A vacant Al site in AgMg2AlSe4 [I-42m] was studied in r2SCAN+rVV10 with HSE06 band edges (remark: further charges may be stable), where its double donor level (+2/+1) above Ev equals 0.00 eV, its double donor level (+2/+1) below Ec equals 2.90 eV, its donor level (+1/0) above Ev equals 0.95 eV, its donor level (+1/0) below Ec equals 1.96 eV, its acceptor level (0/−1) above Ev equals 1.37 eV and its acceptor level (0/−1) below Ec equals 1.54 eV.
Re(0001) on top of Ba3P2O8(0001) was studied in r2SCAN+rVV10, where its shortest distance across the interface equals 2.64 Å and its dipole-induced potential shift at the interface equals 4.07 eV.
Within r2SCAN + SOC, conduction electrons in SrCaZnN2 [I4mm] (remark: The undoped crystal's own electrons and holes change the coefficient by 10 μV/K or more up to 10¹⁸ per cm³ at 900 K, and the second set's often at heavier doping and lower temperature too. Those values hang on the gap, and on giving electrons and holes the same relaxation time. r2SCAN usually makes a gap too narrow. HSE06 gives these bands a gap of 1.68 eV) is found to have a largest ratio of power factor to scattering time at 300 K of 24 ×10¹⁰ W/(m K² s), a largest ratio of power factor to scattering time at 600 K of 61 ×10¹⁰ W/(m K² s) and a largest ratio of power factor to scattering time at 900 K of 90 ×10¹⁰ W/(m K² s).
Within r²SCAN, Tm2YSiO5N [Cmc21] is found to have a V/N of 12.6 Å³/atom.
Within the study of a defect (r2SCAN, against HSE06's band edges), vanadium replacing Ir in Ir3Si5 [P21/c] is found to have a defect formation energy for a midgap Fermi level, minimized over the allowed atomic chemical potentials of 0.88 eV.
Within TM, the (110) surface of CoNi4 [I4/m] (7.8 Å film) is found to have an E_vac − EF of 4.52 eV.
Within r²SCAN, Ca2Ni3AlSi4 [P-4m2] is found to have a real part ε1 of the complex permittivity for 633 nm light of -3.1 and an imaginary permittivity ε″ at 633 nm of 10.
A (101)-oriented slab of Ta4PtNi (≈8 Å thick, Ni → Cu substitution at the outermost Ni sites) was studied in HSE, where its electronic DOS in a window of about ±0.2 eV centered on the Fermi energy equals 0.687 states/eV per atom.
Within r2SCAN with HSE06 band edges, antisite S on the Si sublattice in olivine-type Mg2SiS4 [Pnma] is found to have a number of unpaired electrons in the +2 charge state of 0.00, a number of unpaired electrons in the 0 charge state of 0.00, a number of unpaired electrons in the -1 charge state of 1, a number of unpaired electrons in the -2 charge state of 0.00 and a number of unpaired electrons in the -4 charge state of 0.00.
Tl2AgMgBr5 [Cmc21] was studied in r2SCAN+rVV10, where its Tl 6s PDOS per atom integrated over occupied states equals 1.9, its centroid of the occupied Tl 6s PDOS (E_VBM = 0) equals -3.80 eV, its Tl 6p PDOS per atom integrated over occupied states equals 0.9, its Ag 4d PDOS per atom integrated over occupied states equals 9.9, its centroid of the occupied Ag 4d PDOS (E_VBM = 0) equals -2.24 eV and its Br 4p PDOS per atom integrated over occupied states equals 5.5.
CsSbS2 [R3m] was studied in RPA@r2SCAN, where its E_form equals -0.80 eV per atom.
CdI2-type SiS2 [P-3m1] (under +6.75% shear between [0001] and [11-20]) was studied in LDA, where its computed direct band gap equals 1.780 eV.
PtBiSn6 [R-3] was studied in LDA, where its electronic DOS in a window of about ±0.2 eV centered on the Fermi energy equals 0.477 states/eV per atom.
La(OH)Br2 [P21/m] was studied in r2SCAN+rVV10, where its energy separation between the two highest valence bands equals 0.03 eV.
Within r2SCAN+rVV10, Ag3TaTe2Se2 [Cmm2] is found to have a modulus of rigidity (G) of 10 GPa and an elastic modulus (E) of 27 GPa.
NbPdAl2 [P4/mmm] was studied in r²SCAN, where its Nb 4d contribution to N(EF) in states per eV per Nb atom equals 0.82, its Pd 4d contribution to N(EF) in states per eV per Pd atom equals 0.15 and its Al 3p contribution to N(EF) in states per eV per Al atom equals 0.18.
a Sc(10-10) contact to monolayer MoSSe (S side down) was studied in r2SCAN+rVV10 (remark: the sheet didn't stay whole), where its Wad (unrelaxed) equals 3.49 J/m², its interlayer distance equals 1.61 Å, its work function Φ of the contact equals 3.70 eV and its vacuum level shift on adding the 2D layer equals 0.729 eV.
Within r²SCAN, Ba2CoPtN [P4/mmm] is found to have a first-neighbor distance r(Co–N) of 1.78 Å, a first-neighbor distance r(Ba–N) of 2.84 Å and a first-neighbor distance r(Ba–Pt) of 3.35 Å.
Within GGA-PBEsol, a (331)-oriented LiCaCuAl surface [F-43m] is found to have a γ_surf of 0.75 J/m².
Li4RhZrO6 [C2] was studied in r²SCAN, where its mean net atomic charge of Li from Bader analysis equals 0.90 e, its mean net atomic charge of Rh from Bader analysis equals 1.51 e, its mean net atomic charge of Zr from Bader analysis equals 2.59 e and its mean net atomic charge of O from Bader analysis equals -1.29 e.
As measured, the interface of Si with CuInS2 has a valence band offset of 0.08 eV (in size, core-level XPS). Within HSE, the Si(110)/CuInS2(110) heterointerface is found to have a ΔEv (Si relative to CuInS2) of 0.45 eV.
Nb14RhPd [Cmmm] was studied in r²SCAN, where its V/N equals 17.5 Å³/atom.
Experimentally, C5H3BrOS (P21/c) has a volume of 13.64 Å³/atom (100 K, diffraction). Within r2SCAN+D3(BJ), C5H3BrOS [P21/c] is found to have a V/N of 13.4 Å³/atom.
Within r²SCAN, Pd3Zn4 [R-3m] is found to have a width of the hyperbolic region of 0.00 eV and a mean interband ε″ (800–2500 nm) of 33.
Li2TiSe3 [C2/m] was studied in r²SCAN, where its energy above hull (E_hull) equals 0.0 meV/atom, its cohesive energy (E_coh) equals 3.93 eV per atom and its ρ_calc equals 4.32 g/cm³.
Within r²SCAN, Mg8Ru [I4/mmm] is found to have an ε2 at 3 eV excluding the intraband (Drude) term of 11 and an ε2 at 5 eV excluding the intraband (Drude) term of 2.2.
Within r2SCAN+rVV10, Rb2SrGeBr6 [P21/c] is found to have an E_form of -1.69 eV per atom.
Ca2RhAl3 [R-3m] was studied in r²SCAN, where its real part ε1 of the complex permittivity for 633 nm light equals -6.3 and its imaginary permittivity ε″ at 633 nm equals 15.
Sr2CoN2 [C2/m] was studied in HSE, where its computed minimum direct band gap equals 1.89 eV.
Within r2SCAN+rVV10, RbBaDyBr6 [P-31c] is found to have a V/N of 40.1 Å³/atom.
Within r2SCAN with HSE06 band edges, N replacing S in Cu2ZnSnS4 [I-4] (under the most favorable growth conditions for the defect) is found to have a formation energy at the VBM for charge state 0 of 3.22 eV and a formation energy at the VBM for charge state -1 of 3.29 eV.
Within r2SCAN with hybrid band edges, the Sn0.9Al0.1O1.95/GaN insulator-semiconductor interface (remark: a learned potential made the glass) is found to have a hole injection barrier of 0.976 eV.